Simulation summary

Compound & Symmetry & Case & Theory & Volume [Å³ per atom] & measured \\
\hline
ZnBe$_{2}$Te$_{3}$ & Cc & - & r2SCAN+rVV10 & 24.2 & - \\
Ba3La9O15N & Pm & - & r²SCAN & 17.7 & - \\
AgZnAl$_{2}$ & C2/m & - & r²SCAN & 15.9 & - \\
Sr2MgIn3Sn4 & P-4m2 & - & r²SCAN & 30.3 & - \\
Nd$_{2}$Fe$_{12}$P$_{7}$ & P-6 & - & r²SCAN & 13.2 & volume = 13.16 Å³/atom (diffraction) \\
TiNiSi$_{4}$ & R-3m & under uniaxial strain of +0.75% in the [11-20] direction & r²SCAN & 14.7 & - \\
Ca13Pb2Ti15Tc2O48 & P1 & - & r²SCAN & 11.3 & - \\
Ba$_{4}$Sn$_{3}$O$_{10}$ & Cmce & - & r²SCAN & 16.4 & - \\
SrPd$_{2}$As$_{2}$ & I4/mmm & - & r²SCAN & 19.9 & - \\
C$_{16}$H$_{14}$F$_{2}$O$_{3}$S & P1 & - & r2SCAN+rVV10 & 9.4 & - \\
Cd2RuF8 & C2/m & - & r²SCAN & 14.0 & - \\
TiSi4C5 & P3m1 & - & SCAN+rVV10 & 10.8 & - \\
CrVF7 & P-1 & - & r2SCAN+U+rVV10 & 11.6 & - \\
BaMg$_{2}$CdGa & I4mm & - & r2SCAN+D3(BJ)-ATM & 27.1 & - \\
Sr7ZnMn16F48 & P31m & - & r²SCAN & 15.2 & - \\
BaMgOPo & P6$_{3}$mc & under biaxial strain of +3% in the (0001) plane & r²SCAN & 29.7 & - \\